- AgBiCa [P6̄2m, #189]: r2SCAN+rVV10 energy above hull 0.0 meV/atom, cohesive energy 3.29 eV/atom, states at Fermi level 0.005 per eV per atom, unenhanced Sommerfeld coefficient 0.036 mJ/(mol K²), density 7.63 g/cm³, formation energy with spin-orbit coupling -0.627 eV/atom
- AuCu₄Ti [F4̄3m, #216]: DFT-r2SCAN energy above hull 5 meV/atom, cohesive energy 4.10 eV/atom, states at Fermi level 0.78 per eV per atom, unenhanced Sommerfeld coefficient 10.98 mJ/(mol K²), density 10.58 g/cm³, formation energy with spin-orbit coupling -0.166 eV/atom
- AcFeN₅Th₂ [I4/mcm, #140]: DFT-r2SCAN energy above hull 35 meV/atom, cohesive energy 6.23 eV/atom, states at Fermi level 0.22 per eV per atom, unenhanced Sommerfeld coefficient 4.68 mJ/(mol K²), density 10.1 g/cm³, formation energy with spin-orbit coupling -1.335 eV/atom
- GeMnTa [P6̄2m, #189]: DFT-r2SCAN energy above hull 0.0 meV/atom, cohesive energy 5.36 eV/atom, states at Fermi level 0.40 per eV per atom, unenhanced Sommerfeld coefficient 2.85 mJ/(mol K²), density 11.4 g/cm³, formation energy with spin-orbit coupling -0.336 eV/atom
- K₃NpSe₆V₂ [C2/m, #12]: r2SCAN+rVV10 energy above hull 6 meV/atom, cohesive energy 4.20 eV/atom, states at Fermi level 0.61 per eV per atom, unenhanced Sommerfeld coefficient 17.3 mJ/(mol K²), density 5.06 g/cm³, formation energy with spin-orbit coupling -1.385 eV/atom
- In₂NbS₆Ta₂ [R32, #155]: DFT-r2SCAN energy above hull 2 meV/atom, cohesive energy 5.17 eV/atom, states at Fermi level 0.25 per eV per atom, unenhanced Sommerfeld coefficient 6.4 mJ/(mol K²), density 5.89 g/cm³, formation energy with spin-orbit coupling -1.081 eV/atom
- Nb5Cr4Ru [P4/mmm]: DFT-r2SCAN energy above hull 142 meV/atom, cohesive energy 5.21 eV/atom, states at Fermi level 0.66 per eV per atom, unenhanced Sommerfeld coefficient 15.5 mJ/(mol K²), density 8.54 g/cm³
- Co7Pt6 [R-3m]: DFT-r2SCAN energy above hull 39 meV/atom, cohesive energy 5.26 eV/atom, states at Fermi level 0.74 per eV per atom, unenhanced Sommerfeld coefficient 22.6 mJ/(mol K²), density 15.48 g/cm³, formation energy with spin-orbit coupling -0.081 eV/atom
- BaAu5Ga2 [Immm]: DFT-r2SCAN energy above hull 81 meV/atom, cohesive energy 3.53 eV/atom, states at Fermi level 0.36 per eV per atom, unenhanced Sommerfeld coefficient 6.72 mJ/(mol K²), density 12.3 g/cm³, formation energy with spin-orbit coupling -0.429 eV/atom
- MnRhSi [Ima2]: DFT-r2SCAN energy above hull 0.0 meV/atom, cohesive energy 5.17 eV/atom, states at Fermi level 0.29 per eV per atom, unenhanced Sommerfeld coefficient 2.07 mJ/(mol K²), density 7.49 g/cm³
- ZrAg9 [C2/m]: DFT-r2SCAN energy above hull 33 meV/atom, cohesive energy 3.14 eV/atom, states at Fermi level 0.39 per eV per atom, unenhanced Sommerfeld coefficient 9.2 mJ/(mol K²), density 9.96 g/cm³
- Au₄BaLa [I4̄m2, #119]: DFT-r2SCAN energy above hull 82 meV/atom, cohesive energy 4.05 eV/atom, states at Fermi level 0.54 per eV per atom, unenhanced Sommerfeld coefficient 7.68 mJ/(mol K²), density 10.92 g/cm³, formation energy with spin-orbit coupling -0.775 eV/atom
- ordered Ti₂Ge₀.₅Si₀.₅ [P4/mcc, #124]: DFT-r2SCAN energy above hull 44 meV/atom, cohesive energy 5.21 eV/atom, states at Fermi level 0.43 per eV per atom, unenhanced Sommerfeld coefficient 3.06 mJ/(mol K²), density 5.12 g/cm³
- In₂TaTi₃ [P3̄m1, #164]: DFT-r2SCAN energy above hull 19 meV/atom, cohesive energy 4.66 eV/atom, states at Fermi level 0.71 per eV per atom, unenhanced Sommerfeld coefficient 10.08 mJ/(mol K²), density 8.38 g/cm³, formation energy with spin-orbit coupling -0.191 eV/atom
- Fe₂Ga₅Y₄ [P2/m, #10]: DFT-r2SCAN energy above hull 237 meV/atom, cohesive energy 4.03 eV/atom, states at Fermi level 0.57 per eV per atom, unenhanced Sommerfeld coefficient 14.7 mJ/(mol K²), density 5.81 g/cm³
- MnO₈Sb₂Sn [Cmmm, #65]: r2SCAN+U energy above hull 26 meV/atom, states at Fermi level 0.04 per eV per atom, unenhanced Sommerfeld coefficient 1.1 mJ/(mol K²), density 6.34 g/cm³, formation energy with spin-orbit coupling -1.800 eV/atom
- NaCl-type gadolinium antimonide (GdSb): r2SCAN+rVV10 energy above hull 0.0 meV/atom, cohesive energy 4.90 eV/atom, states at Fermi level 0.12 per eV per atom, unenhanced Sommerfeld coefficient 0.54 mJ/(mol K²), density 7.64 g/cm³, formation energy with spin-orbit coupling -1.361 eV/atom [experiment: formation enthalpy -240.1 kJ/mol (powder, 300 K, calorimetry)]
- CaCu₂In₅ [Immm, #71]: DFT-r2SCAN energy above hull 63 meV/atom, cohesive energy 2.94 eV/atom, states at Fermi level 0.25 per eV per atom, unenhanced Sommerfeld coefficient 4.80 mJ/(mol K²), density 6.90 g/cm³
- HfNi₄Sn [F4̄3m, #216]: DFT-r2SCAN energy above hull 56 meV/atom, cohesive energy 5.06 eV/atom, states at Fermi level 0.67 per eV per atom, unenhanced Sommerfeld coefficient 9.48 mJ/(mol K²), density 11.04 g/cm³, formation energy with spin-orbit coupling -0.356 eV/atom
- FeNb [Pm3̄m, #221]: DFT-r2SCAN energy above hull 91 meV/atom, cohesive energy 5.49 eV/atom, states at Fermi level 0.84 per eV per atom, unenhanced Sommerfeld coefficient 3.98 mJ/(mol K²), density 8.46 g/cm³
- CaNi₂P₂ [P3̄m1, #164]: DFT-r2SCAN energy above hull 80 meV/atom, cohesive energy 4.48 eV/atom, states at Fermi level 0.54 per eV per atom, unenhanced Sommerfeld coefficient 6.40 mJ/(mol K²), density 4.54 g/cm³
- Ag₂AuMg₂Sc₂Zn [P4̄m2, #115]: DFT-r2SCAN energy above hull 15 meV/atom, cohesive energy 3.18 eV/atom, states at Fermi level 0.55 per eV per atom, unenhanced Sommerfeld coefficient 10.40 mJ/(mol K²), density 6.96 g/cm³, formation energy with spin-orbit coupling -0.425 eV/atom
- AlCo₂Dy₂ [Immm, #71]: DFT-r2SCAN energy above hull 6 meV/atom, states at Fermi level 0.71 per eV per atom, unenhanced Sommerfeld coefficient 8.30 mJ/(mol K²), density 8.44 g/cm³, net moment without 4f moments 0.00 μB per formula unit
- Cu₃IrSn₄Sr₂ [P4̄m2, #115]: DFT-r2SCAN energy above hull 58 meV/atom, cohesive energy 3.92 eV/atom, states at Fermi level 0.46 per eV per atom, unenhanced Sommerfeld coefficient 10.8 mJ/(mol K²), density 7.72 g/cm³, formation energy with spin-orbit coupling -0.368 eV/atom